DFT results

r²SCAN+rVV10 gives monoclinic SnHfS₃ in No. 11 a cell volume per atom of 23.9 Å^3/atom. When SnHfS3 (Pnma) is measured, the volume is 23.42 Å³/atom (diffraction).
MS2 predicts that cubic CdEr₂S₄ in No. 227 has a cell volume per atom of 24.6 Å^3/atom. As measured, it has a volume of 24.42 Å³/atom (diffraction).
r2SCAN predicts that tetragonal Ni₂PtCo in No. 119 has a cell volume per atom of 12.0 Å^3/atom.
r2SCAN predicts that orthorhombic HfCuKS₃ in No. 63 has a cell volume per atom of 21.3 Å^3/atom.
mBEEF predicts that rhombohedral CuCo₃Ta₂ in No. 166 has a cell volume per atom of 12.3 Å^3/atom.
r2SCAN gives K2Cd2O3 in P21/c a cell volume per atom of 18.2 Å^3/atom. In the lab, it shows a volume of 18.24 Å³/atom (diffraction).
PBEsol gives V2WAl in P42/mmc a cell volume per atom of 14.2 Å^3/atom.
r2SCAN gives Ta3N5 in Cmcm a cell volume per atom of 12.8 Å^3/atom. Experiment gives it a volume of 12.82 Å³/atom (diffraction).
PET-OMAD-S (machine-learned potential) predicts that rhombohedral Al₂Ga₂BP₅ in No. 160 has a cell volume per atom of 18.5 Å^3/atom.
PBEsol predicts that Ti4Cu3 in I4/mmm has a cell volume per atom of 14.3 Å^3/atom.
HSE06 predicts that monoclinic Ag₃As₁₁ in No. 8 has a cell volume per atom of 25.2 Å^3/atom.
r2SCAN gives tetragonal Sn₅Pt in No. 140 a cell volume per atom of 25.6 Å^3/atom.
r2SCAN predicts that orthorhombic Pb₄AuRb₃ in No. 59 has a cell volume per atom of 41.5 Å^3/atom.
HSEsol predicts that infinite-layer CuSrO₂ in No. 123 has a cell volume per atom of 12.8 Å^3/atom.
r2SCAN predicts that hexagonal Zn₃Mg₅ in No. 193 has a cell volume per atom of 19.2 Å^3/atom.
PBEsol predicts that monoclinic SnHgAu₂S₃Te in No. 8 has a cell volume per atom of 25.6 Å^3/atom.
r2SCAN predicts that Ir2Si3 in P63/mmc has a cell volume per atom of 15.2 Å^3/atom.
LAK predicts that tetragonal Pd₇W in No. 139 has a cell volume per atom of 16.1 Å^3/atom.
r2SCAN predicts that triclinic NbTi₃Hf in No. 2 has a cell volume per atom of 18.5 Å^3/atom.
r²SCAN+rVV10 predicts that fluorite-type LuH2 in Fm-3m has a cell volume per atom of 10.3 Å^3/atom. As measured, it has a volume of 10.62 Å³/atom (diffraction).
r2SCAN gives orthorhombic Cu₃Ir₁₈Ta₁₉ in No. 25 a cell volume per atom of 16.2 Å^3/atom.
PET-OMAD-S (machine-learned potential) gives K2MgCdAs2 in P-4m2 a cell volume per atom of 26.4 Å^3/atom.
r2SCAN gives trigonal ScCdIO₆ in No. 163 a cell volume per atom of 12.8 Å^3/atom.
rev-vdW-DF2 predicts that monoclinic ScBr₂I in No. 12 has a cell volume per atom of 32.9 Å^3/atom.